First-principles data

## La$_3$In$_2$ (Immm), ε$_{biax}$ = -2.4% in the (010) plane
r2SCAN results
remark: without LO-TO splitting
ω$_{max}$(Γ): 152 cm^-1

## Al2SiTe (I-42d)
r2SCAN results
bulk modulus B: 58 GPa

## K3Ta2AsSe11 (Cc)
PBEsol results
average volume per atom: 27 Å³ per atom
experimental value: volume 27.78 Å³/atom (diffraction)

## GdIrGe (Pnma)
r2SCAN results
mass per unit volume: 12.27 g/cc
energy relative to competing phases: -22 meV atom⁻¹
cohesion energy: 5.95 eV per atom
density of states at the Fermi level: 0.39 per eV per atom

## Cs$_2$NaCrO$_4$ (P2$_1$)
r2SCAN+U results
calculated min. direct gap: 0.75 eV

## calcium sulfite (P2$_1$/c)
r2SCAN results
upper limit of the phonon spectrum: 1072 cm^-1
highest zone-center longitudinal optical phonon frequency: 1072 cm^-1
centroid of the phonon DOS: 417 cm^-1
θ$_D$ (from mean phonon frequency): 801 K
max. phononic bandgap width: 212 cm^-1
zero-point energy: 77.6 meV atom⁻¹

## Co$_2$Al$_3$Si (Fd$\bar{3}$m)
r2SCAN results
bulk modulus B: 165 GPa

## silicon, O$_{Si}$
r2SCAN with HSE06 band edges results
remark: further charges may be stable
acceptor ionization energy (0/−1): 0.95 eV
E$_c$ − ε(0/−1): 0.19 eV
experimental value: Si (Fd-3m): defect level above the valence band 0.35 eV (for O, acceptor), defect level below the conduction band 0.16 eV (for O, acceptor (-/0), off-centre substitutional site)

## Mg$_3$Ti$_3$O$_8$ (C2/c)
r2SCAN+U results
shear modulus μ: 73 GPa
Young modulus: 190 GPa

## ZrTa$_2$ (P6$_3$/mmc)
r2SCAN results
EFG V$_{zz}$ (Zr): -0.64 ×10²¹ V/m²
Zr quadrupolar asymmetry parameter η$_Q$: 0.00
absolute value of the nuclear quadrupole coupling constant of zirconium: 2.71 MHz
highest ν$_{NQR}$(Zr): 0.813 MHz

## Zn$_4$CoO$_5$ (P3m1)
r2SCAN+U results
m*$_{DOS}$ (electrons): 0.24 m_0
N$_C$ (300 K): 3e+18 per cm³
energy difference from the first conduction band to the next with the same spin: 0.30 eV
effective mass of holes: 6.7 m_0
density-of-states mass m$_d$* for holes: 5.7 m_0
effective density of states at the valence band edge at 300 K: 3.4e+20 per cm³

## zinc chromate (Cmcm)
r2SCAN results
magnetic moment per atom: 0.0 μB/atom

## VWSb4 (Cm)
PBEsol results
average volume per atom: 21 Å³ per atom

## epsilon-VO(PO4) (Cc), electrons
HSE06 + spin-orbit coupling results
(PF/τ)_max (300 K): 14 ×10¹⁰ W/(m K² s)
(PF/τ)_max (600 K): 26 ×10¹⁰ W/(m K² s)
(PF/τ)_max (900 K): 30 ×10¹⁰ W/(m K² s)

## La$_5$Ag$_2$In (I4/mcm)
r2SCAN results
remark: metallic, and in good metals electrons carry most of the heat
K/G: 2.97
longitudinal sound velocity v$_L$: 2.98 km s⁻¹
shear-wave speed c$_s$: 1.44 km s⁻¹
Debye-averaged speed of sound: 1.61 km s⁻¹
Debye temperature T$_D$: 152 K
minimum lattice contribution to the thermal conductivity: 0.33 W/m·K

## P6$_3$/mmc InGaO$_3$(11$\bar{2}$0)/Pm$\bar{3}$m strontium zirconate (100)
r2SCAN+rVV10 results
separation work: 2.18 J/m^2
shortest nearest-neighbor distance across the interface: 2.00 Å
interface dipole potential: 2.61 eV